Computed values

NaRuO3 [R-3] was studied in DFT (r2SCAN), where its energy above hull equals 0.0 meV/atom, its cohesive energy equals 4.59 eV/atom and its density equals 4.66 g/cm³.
Co2BaSi2O7 [C2/c, monoclinic] was studied in r²SCAN+U shifted to the HSE06 gap, where its refractive index at 589 nm (along a) equals 1.73, its refractive index at 589 nm (along b) equals 1.74 and its refractive index at 589 nm (along c) equals 1.76.
Within optB88-vdW, Al3PAsSb [C222, orthorhombic] is found to have a hole mass (harmonic mean over directions) of 0.257 m_e.
VAu2 [Immm] was studied in DFT (r2SCAN), where its permittivity at 633 nm (ε1) equals 7.0 and its permittivity at 633 nm (ε2) equals 21.
IrCaNaH6 [F-43m, cubic] was studied in DFT (r2SCAN) (remark: signs depend on the cell's orientation), where its electrons' part of the Pockels coefficient (r41) equals 1.36 pm/V.
Within hybrid DFT (HSE06), Cd2PbF6 [C2/m, monoclinic] is found to have a calculated band gap of 4.5 eV.
Within r²SCAN+rVV10, amorphous Ta0.52Ba0.19Ti0.17Ge0.12O2.07 (remark: a learned potential made the glass) is found to have a density of 6.34 g/cm³.
In experiments on Mg3P2 (Pn-3m), the volume is 20.75 Å³/atom (diffraction). Mg3P2 [P-3m1] was studied in DFT (r2SCAN), where its volume equals 19 Å³ per atom.
The neutral antimony vacancy in Sb2AsS2 [C2/m, monoclinic] (under Sb-rich conditions, 4i site with fractional coordinates 0.05, 0, 0.33) was studied in r²SCAN+rVV10 (remark: ends as S on Sb's site beside a vacancy of S), where its unrelaxed formation energy equals 2.64 eV.
Within DFT (r2SCAN), Hg3Cs2F8 [C2/m, monoclinic] is found to have an energy above hull of 51 meV/atom, a cohesive energy of 2.77 eV/atom, a density of 5.89 g/cm³ and a formation energy with spin-orbit coupling of -2.002 eV/atom.
Within hybrid DFT (HSE06), AlCuGeS4(110) surface [I-4, tetragonal] (terminated by a half-occupied layer of GeS2 over CuAlS2, from the bulk band edges) is found to have a surface ionization energy of 6.7 eV.
AlZn11Sr [C2/m, monoclinic] was studied in DFT (r2SCAN), where its interband ε2 (0.5 eV) equals 84, its interband ε2 (0.75 eV) equals 77, its interband ε2 (1 eV) equals 68, its interband ε2 (1.25 eV) equals 55, its interband ε2 (1.5 eV) equals 52 and its interband ε2 (2 eV) equals 35.